Calculated properties

DFT (PBEsol) run on zinc-blende cadmium sulphide, under biaxial strain of +2.4% in the (001) plane (remark: doubtful) finished: calculated energy gap = 0.87 eV; vs experiment: unstrained CdS (sphalerite, F-43m): band gap = 2.4 eV
B3LYP run on cubic BaF2 [Fm-3m], -3% biaxial strain in the (111) plane finished: calculated energy gap = 9.21 eV; vs experiment: unstrained BaF2 (cubic fluorite, Fm-3m): band gap = 11.0 eV
DFT (PBEsol) run on NiSiSe [Pca21] finished: calculated energy gap = 0.00 eV
hybrid DFT (HSE06) run on lead metasilicate (PbSiO₃) [Pnma] finished: calculated energy gap = 4.55 eV
hybrid DFT (HSE06) run on ErZnF₅ (erbium zinc fluoride) [Immm] (remark: 4f levels left out) finished: calculated energy gap = 6.64 eV
r2SCAN+D4 run on As₅N₂S₈Cl₅ [P1] finished: calculated energy gap = 1.36 eV
DFT (PBEsol) run on ZrNi4Rh [F-43m] finished: calculated energy gap = 0.00 eV
DFT (r2SCAN) run on rubidium (Rb) [Im3̄m], under biaxial strain of -0.8% in the (001) plane finished: calculated energy gap = 0.00 eV; vs experiment: unstrained Rb (Im-3m): band gap = 0 eV (a metal, no gap)
hybrid DFT (HSE06) run on YScCl₃ (yttrium scandium chloride) [C2/m] finished: calculated energy gap = 1.24 eV
GW (G0W0 from r2SCAN) run on K2PdS2 [Immm], start: r²SCAN finished: calculated energy gap = 2.53 eV
hybrid DFT (HSE06) run on RbCu₂VS₄ (rubidium copper vanadium sulfide) [Ama2] finished: calculated energy gap = 2.12 eV; vs experiment: band gap = 1.45 eV (optical measurement)
hybrid DFT (HSE06) run on Si₂OCl₂ [C2/m] finished: calculated energy gap = 1.75 eV
r2SCAN+rVV10 run on K₄Sb₂S₇ [Fmm2] finished: calculated energy gap = 2.02 eV
B3LYP run on CuAu-ordered GaP₀.₅As₀.₅ finished: calculated energy gap = 2.30 eV; vs experiment: GaP0.5As0.5 (alloy, F-43m): band gap = 2.05 eV
HSE06@PBE run on strontium nitride bromide (Sr₂NBr) [R3̄m] finished: calculated energy gap = 3.05 eV
optB88-vdW run on alpha-boron, under 5 GPa pressure finished: calculated energy gap = 1.40 eV; vs experiment: B (β-rhombohedral, R-3m) at ambient pressure: band gap = 1.56 eV (intrinsic, approximate)